formula, space group, case, theory, remark, result, observed
ZnAlB, "P-3m1, #164", -, r²SCAN, -, CIELAB lightness L* 89; a* value 1; CIE b* -3; C* (CIELAB color) 3, -
Ca2Pd2Ag, "C2/m, #12", -, r²SCAN, -, calculated band gap 0.00 eV, -
Cr5MnIr6, "Immm, #71", -, r²SCAN, -, magnetization M 0.00 Bohr magnetons per atom, -
Ag6BrCl5, "P3m1, #156", -, r²SCAN+rVV10 shifted to the HSE06 gap, -, calculated absorption edge offset above Eg 0.10 eV; photon energy hν at the 10 per micron onset of direct absorption 4.53 eV; α at 589 nm (direct transitions only) 0.00 per μm; η_max of an ideal 0.5 μm thick solar cell (direct transitions only) 11.1 %, -
LaCuSi3, "Cmmm, #65", -, r²SCAN, -, calculated band gap 0.00 eV, -
C15H15BF4N2, "P2_1, #4", -, r²SCAN+rVV10, -, average volume per atom 8.8 A^3/atom, -
MgZn4S5, P3m1, "Li on Mg's site, site 1a at 0 0 0, in the growth that favours it most", r²SCAN with HSE06 band edges, further charges may be stable, energy of defect formation with the Fermi level at the gap centre -0.22 eV, -
Na2HgSiS2Se2, Fmm2, -, HSE06, -, calculated minimum direct band gap 2.199 eV, -
KNaMnBr4, "P2_1/m, #11", -, r²SCAN+U+rVV10, -, dNN(Mn–Br) 2.47 Å; dNN(Na–Br) 2.94 Å; dNN(K–Br) 3.16 Å, -
ZnAl2O4(110) (Fd-3m)/GaN(110) (F-43m), -, -, r²SCAN+rVV10, -, work of separation (WoS) 1.84 J m-2; shortest interatomic distance across the interface 1.85 Å; dipole potential step across the interface -0.357 eV, -
BaLa2ZnO5, "I4/mcm, #140", -, DD-r²SCANH with spin-orbit coupling, -, calculated band gap 5.46 eV, "optical gap = 4.7 eV (roughly, from a Tauc plot for an indirect gap, at an unstated temperature, by diffuse reflectance, on a powder)"
CsRbTiSe2S, "C2/m, #12", -, r²SCAN+rVV10, -, electron effective mass along [010] 1.4 mₑ; electron m* at 6° relative to the a–b plane normal 30 mₑ, -